Calculations on Mg5SSe4 (Immm) with PBEsol yield a formation energy of -1.30 eV per atom.

With LDA, we obtain for CsScSSe (R3m) a formation energy of -1.90 eV per atom.

Calculations on C14 Al2Zr (P63/mmc) with r2SCAN+D4 yield a formation energy of -0.61 eV per atom. In experiments on it, the formation enthalpy is -168.9 kJ/mol, or -0.5835 eV/atom (C14 Laves, MgZn2 type (hP12), 298 K, solution calorimetry in liquid Al).

With rMS-RPBEl, we obtain for Lu2NiAl4Si2 (I4/mmm) a formation energy of -0.55 eV per atom.

With r²SCAN, we obtain for AlBeY2BO7 (P21) a formation energy of -3.42 eV per atom.

With PET-OMat-S (machine-learned potential), we obtain for Sr2NBr (R3m) a formation energy of -1.36 eV per atom.

Calculations on CuIr2Hf (I4/mmm) with revTPSS (remark: doubtful: it includes the strain energy of another functional's geometry) yield a formation energy of -0.49 eV per atom.

With r2SCAN+rVV10, we obtain for ZnSb4N6H18S7 (P-1) a formation energy of -0.40 eV per atom.

Calculations on CoGeON (P4/mmm) with r²SCAN yield a formation energy of -0.20 eV per atom.

Calculations on Ni12CoV3 (P4/mmm) with r²SCAN yield a formation energy of -0.12 eV per atom.

Calculations on SrPd2GaAl (P4/nmm) with r²SCAN yield a formation energy of -0.76 eV per atom.

Calculations on CaScAu2Si2 (P-6m2) with r²SCAN yield a formation energy of -0.76 eV per atom.

With rev-vdW-DF2, we obtain for Ti2WNbRu4 (P4/mmm) a formation energy of -0.32 eV per atom.

Calculations on AlInZnTe4 (I-4) with r2SCAN+rVV10 yield a formation energy of -0.51 eV per atom.

Calculations on Tl3PmHo2Se6 (C2/m) with r2SCAN+rVV10 yield a formation energy of -1.60 eV per atom.

With vdW-DF-C09, we obtain for Ag3AuGeSb3 (P4/mmm) (remark: doubtful: it includes the strain energy of another functional's geometry) a formation energy of 0.29 eV per atom.

With r²SCAN, we obtain for MgHfRhZn (F-43m) a formation energy of -0.48 eV per atom.

Calculations on Mg2Cd2Hg2S4TeSe (Cm) (1 + 1 superlattice) with PET-OMat-S (machine-learned potential) yield a formation energy of -0.65 eV per atom.

With r²SCAN, we obtain for OsTl2K2O6 (C2/m) a formation energy of -1.24 eV per atom.

Calculations on ordered CaGa0.75Al0.25 (Pmm2) with r²SCAN yield a formation energy of -0.47 eV per atom.

Calculations on SnAuPdSc (F-43m) with optB86b-vdW yield a formation energy of -0.74 eV per atom.

With HSE06, we obtain for AgPtHf (I4mm) a formation energy of -0.76 eV per atom.

Calculations on monoclinic Cu2GeS3 (Cc) with HSE06 (remark: doubtful: it includes the strain energy of another functional's geometry) yield a formation energy of -0.43 eV per atom. As measured, it has a formation enthalpy of -213.7 kJ/mol (298 K, EMF with Cu4RbCl3I2 solid electrolyte).

With PBEsol, we obtain for BeHgGe2P4 (Ama2) a formation energy of -0.08 eV per atom.